Computed values

When tetragonal Zn3S2Se (I-4m2, tetragonal) is calculated with N12-SX, the theoretical largest spacing between adjacent energy levels near the Fermi level is 3.083 eV and the theoretical energy separation between the highest filled and lowest empty states is 3.083 eV.
When a neutral Na interstitial in Cs2NaFeBr6 (I4/mmm) (30-atom cell) is calculated with HSE (remark: not the ground state; doubtful), the theoretical largest spacing between adjacent energy levels near the Fermi level is 0.876 eV.
When the Cr_Zr defect in reidite (ZrSiO4) (I41/a, tetragonal) (1 in 8) is calculated with HSE12s (remark: doubtful), the theoretical largest spacing between adjacent energy levels near the Fermi level is 1.595 eV. In experiments on undoped ZrSiO4 (body-centred tetragonal, I41/amd), the band gap is 6.5 eV (approximate experimental value).
We ran GW (G0W0 from PBEsol) on the neutral V_O defect (site 5 of 6) in orthorhombic hafnium zirconium oxide (Hf3ZrO8) (Amm2, orthorhombic) (24-atom cell) and found that its theoretical largest spacing between adjacent energy levels near the Fermi level is 2.885 eV and its theoretical energy separation between the highest filled and lowest empty states is 2.510 eV.
We ran BLYP on orthorhombic strontium tin selenide (Sr2SnSe4) (Ama2, orthorhombic) and found that its theoretical largest spacing between adjacent energy levels near the Fermi level is 1.977 eV and its theoretical energy separation between the highest filled and lowest empty states is 1.977 eV.
We ran HSE06+D3(BJ) on a neutral I vacancy in ZrCl2I2 (P2/c) (30-atom cell) (remark: doubtful) and found that its theoretical largest spacing between adjacent energy levels near the Fermi level is 1.535 eV.
When the Tl_In defect in monoclinic rubidium sodium indium iodide (Rb2NaInI4) (P2/m, monoclinic) (1 in 4) is calculated with DD-r2SCANH, the theoretical largest spacing between adjacent energy levels near the Fermi level is 4.628 eV and the theoretical energy separation between the highest filled and lowest empty states is 4.628 eV.
We ran HSE on the neutral V_C defect (site 3 of 3) in monoclinic GeSi4C5 (C2, monoclinic) (40-atom cell) and found that its theoretical largest spacing between adjacent energy levels near the Fermi level is 0.891 eV and its theoretical energy separation between the highest filled and lowest empty states is 0.000 eV.
We ran r²SCAN on the Ca_Sr defect in monoclinic strontium aluminum oxide (SrAl4O7) (C2/c, monoclinic) (1 in 4) and found that its theoretical largest spacing between adjacent energy levels near the Fermi level is 4.527 eV and its theoretical energy separation between the highest filled and lowest empty states is 4.527 eV. Experimentally, SrAl4O7 (C2/c) has an optical gap of 5.11 eV (powder, doped with 15% Dy3+, combustion synthesis, UV absorption).
When the neutral Cd_Zn defect (site 2 of 2) in monoclinic magnesium cadmium zinc oxide (Mg3Cd2Zn2O7) (Cm, monoclinic) (42-atom cell) is calculated with BLYP, the theoretical largest spacing between adjacent energy levels near the Fermi level is 0.965 eV and the theoretical energy separation between the highest filled and lowest empty states is 0.965 eV.
We ran r2SCAN+rVV10 on the S_O defect (site 2 of 2) in wurtzite-derived beta-CuGaO2 (1 in 16) and found that its theoretical largest spacing between adjacent energy levels near the Fermi level is 0.274 eV and its theoretical energy separation between the highest filled and lowest empty states is 0.274 eV. Measurements on undoped CuGaO2 (Pna21) find a band gap of 1.47 eV (powder, diffuse reflectance absorption edge).
We ran MGGAC on the neutral V_Te defect in tetragonal silver aluminum tin telluride (AgAlSnTe4) (I-4, tetragonal) (35-atom cell) and found that its theoretical largest spacing between adjacent energy levels near the Fermi level is 0.999 eV and its theoretical energy separation between the highest filled and lowest empty states is 0.999 eV.
When the neutral V_O defect (site 3 of 3) in triclinic barium lanthanum ruthenium oxide (Ba2LaRuO6) (P-1, triclinic) (30-atom cell) is calculated with r2SCAN+rVV10 (remark: not the ground state; doubtful), the theoretical largest spacing between adjacent energy levels near the Fermi level is 0.285 eV.
We ran r2SCAN50 on the neutral Tl_i defect in rhombohedral cesium thallium titanium chloride (Cs2TlTiCl6) (R-3, rhombohedral) (30-atom cell) (remark: doubtful) and found that its theoretical largest spacing between adjacent energy levels near the Fermi level is 3.726 eV.
When Rh substituting for Al in WAlO4 (C2/m) (1 in 6) is calculated with HSE, the theoretical largest spacing between adjacent energy levels near the Fermi level is 1.910 eV and the theoretical energy separation between the highest filled and lowest empty states is 1.910 eV.
We ran HISS on the Ti_Zr defect in tetragonal zirconium molybdenum oxide (ZrMoO4) (I41/amd, tetragonal) (1 in 4) and found that its theoretical largest spacing between adjacent energy levels near the Fermi level is 3.088 eV, its theoretical energy separation between the highest filled and lowest empty states is 3.088 eV, its net magnetic moment of the simulation cell (spin only) is 8 μB and its maximum site-projected spin moment is 1.451 μB.
We ran r²SCAN on the Zn_Ca defect in CaGeO3 perovskite (Pnma, orthorhombic) (25% Zn) and found that its theoretical largest spacing between adjacent energy levels near the Fermi level is 2.793 eV and its theoretical energy separation between the highest filled and lowest empty states is 2.793 eV.
When stannite Cu2ZnSnS4 is calculated with revPBE0, the theoretical largest spacing between adjacent energy levels near the Fermi level is 1.932 eV and the theoretical energy separation between the highest filled and lowest empty states is 1.932 eV.
When trigonal sodium strontium rhodium fluoride (NaSrRhF6) (P312, trigonal) is calculated with WC, the theoretical largest spacing between adjacent energy levels near the Fermi level is 2.048 eV and the theoretical energy separation between the highest filled and lowest empty states is 2.048 eV.
When a neutral Te-on-Sb antisite in SbTeI (C2/m) (36-atom cell) is calculated with HSE06+D3(BJ), the theoretical largest spacing between adjacent energy levels near the Fermi level is 0.648 eV, the theoretical energy separation between the highest filled and lowest empty states is 0.648 eV, the net magnetic moment of the simulation cell (spin only) is 1 μB and the maximum site-projected spin moment is 0.340 μB. In the lab, undoped SbTeI (phase not stated) shows an optical gap of 1.25 eV (along c, light polarised E parallel to c).
When Sb substituting for Zn in Cd2Zn2Se3Te (C2) (1 in 8) is calculated with GGA-PBEsol, the theoretical largest spacing between adjacent energy levels near the Fermi level is 0.950 eV and the theoretical energy separation between the highest filled and lowest empty states is 0.000 eV.
We ran DD-r2SCANH on a neutral Pt vacancy (8-fold site) in Nb4Pt5Ge5 (C2) (28-atom cell) and found that its theoretical largest spacing between adjacent energy levels near the Fermi level is 0.880 eV and its theoretical energy separation between the highest filled and lowest empty states is 0.880 eV.
We ran HSE on the Sn_In defect (site 2 of 3) in orthorhombic indium gallium aluminum arsenide (In3Ga2Al3As8) (P222, orthorhombic) (1 in 6) and found that its theoretical largest spacing between adjacent energy levels near the Fermi level is 1.070 eV and its theoretical energy separation between the highest filled and lowest empty states is 0.000 eV.
We ran HSE on Hf substituting for Zn in rock-salt ZnO (Fm-3m) (1 in 27) and found that its theoretical largest spacing between adjacent energy levels near the Fermi level is 2.280 eV and its theoretical energy separation between the highest filled and lowest empty states is 0.000 eV. When undoped ZnO (P63mc) is measured, the band gap is 3.25 eV (direct).